{"compound": "OSc3Sn", "space_group": "No. 221", "method": "r2SCAN", "shear modulus of elasticity [GPa]": 33.0, "E [GPa]": 89.8, "ν": 0.36, "density [g/cc]": 5.14, "bulk modulus under hydrostatic loading [GPa]": 108, "universal elastic anisotropy (AU)": 0.72}
{"compound": "LaNaNiO6W", "space_group": "No. 11", "method": "r2SCAN+U", "density [g/cc]": 6.97}
{"compound": "Cs2F12LiV3", "space_group": "No. 148", "method": "r2SCAN+U", "conduction-band density-of-states effective mass [m₀]": 15, "conduction-band effective DOS at room temperature [cm⁻³]": 1.5e+21, "E(next same-spin CB) − E(lowest CB) [eV]": 0.01, "spin splitting between the conduction band edges [eV]": 1.23, "hole mass [m₀]": 36, "mdh* [m₀]": 9.6}
{"compound": "hexagonal FeGe", "space_group": "P6/mmm", "method": "r2SCAN", "rms thermal displacement of Fe atoms parallel to c at 298 K [Å]": 0.070, "root-mean-square displacement of iron perpendicular to the c axis at 298 K [Å]": 0.067, "rms thermal displacement of Ge atoms parallel to c at 298 K [Å]": 0.080, "root-mean-square displacement of germanium perpendicular to the c axis at 298 K [Å]": 0.082}
{"compound": "BaHgSb2Sr", "space_group": "No. 36", "method": "r2SCAN shifted to the HSE06 gap with spin–orbit coupling", "n (E ∥ a, λ = 589 nm)": 4.47, "refractive index for 589 nm light polarised parallel to the b-axis": 4.28, "refractive index nc at 589 nm": 4.37}
{"compound": "GaInO4Zn", "space_group": "No. 160", "system": "hydrogen interstitial defect, in the growth that favours it most", "method": "r2SCAN with HSE06 band edges", "defect formation enthalpy with the Fermi energy at midgap [eV]": -0.03}
{"compound": "CuLa2Si3Zn4", "space_group": "No. 115", "method": "r2SCAN", "mean Bader basin volume V_Bader of La [Å^3]": 21.8, "mean Bader basin volume V_Bader of Cu [Å^3]": 16.1, "mean Bader basin volume V_Bader of Zn [Å^3]": 15.3, "mean Bader basin volume V_Bader of Si [Å^3]": 20.8}
{"compound": "γ′-AlPt3", "system": "+1.6% biaxial strain in the (110) plane", "method": "r2SCAN", "remark": "without LO-TO splitting", "maximum zone-center phonon frequency (no LO-TO splitting) [cm⁻¹]": 209}
{"compound": "Al8PdTi2", "space_group": "No. 123", "system": "neutral aluminum vacancy (site 1 of 3), 44-atom cell, from the pure elements", "method": "TM", "remark": "doubtful: it includes the strain energy of another functional's geometry", "formation energy E_f [eV]": 1.59}
{"compound": "Au2BaGeSn", "space_group": "No. 129", "system": "Sn-119 Moessbauer spectrometry", "method": "r2SCAN", "Sn isomer shift relative to CaSnO3 or SnO2 [mm/s]": 1.99, "Sn Mössbauer ΔEQ [mm/s]": -0.35, "EFG tensor eigenvalue Vzz for Sn [×10²¹ V/m²]": 4.28, "η of the EFG at Sn": 0.00}
{"compound": "La2O2Te(101) (I4/mmm)/Mg3BN3(10-10) (P63/mmc)", "method": "r2SCAN+rVV10", "work per unit area to separate the interface into two free surfaces [J/m^2]": 0.99, "minimum atom–atom distance between film and substrate [Å]": 1.96, "potential step due to the interface dipole [eV]": -0.72}
{"compound": "Ba3Ir2O9Sr", "space_group": "No. 15", "method": "r2SCAN", "d ln M/d ln V": 0.46, "bulk modulus under hydrostatic loading [GPa]": 103}
{"compound": "CrHfN", "space_group": "No. 129", "system": "+2% uniaxial strain along [001]", "method": "PET-OMAD-S (machine-learned potential)", "strain energy per atom [meV per atom]": 5.023, "uniaxial stress σ (positive in tension) [GPa]": 6.809}
{"compound": "C2NO3Zr6", "space_group": "No. 12", "method": "r2SCAN", "free-carrier plasma energy without interband screening [eV]": 5.91, "smallest eigenvalue of the unscreened plasma frequency tensor [eV]": 3.63, "energy of the lowest plasmon mode [eV]": 16.05, "plasmonic FOM (−Re ε/Im ε) at 633 nm": 0.34, "solar absorptivity of the opaque material [%]": 29, "daylight transmittance of a 10 nm film [%]": 31}
{"compound": "Cu3KS2", "space_group": "No. 166", "method": "PBEsol", "V/N [Å³ per atom]": 17.8, "lab value": "Cu3KS2 (C2/m): volume = 18.23 Å³/atom (diffraction)"}
{"compound": "Ge2La7Pt2", "space_group": "No. 44", "method": "r2SCAN", "DOS at EF with SOC [per eV per atom]": 0.83}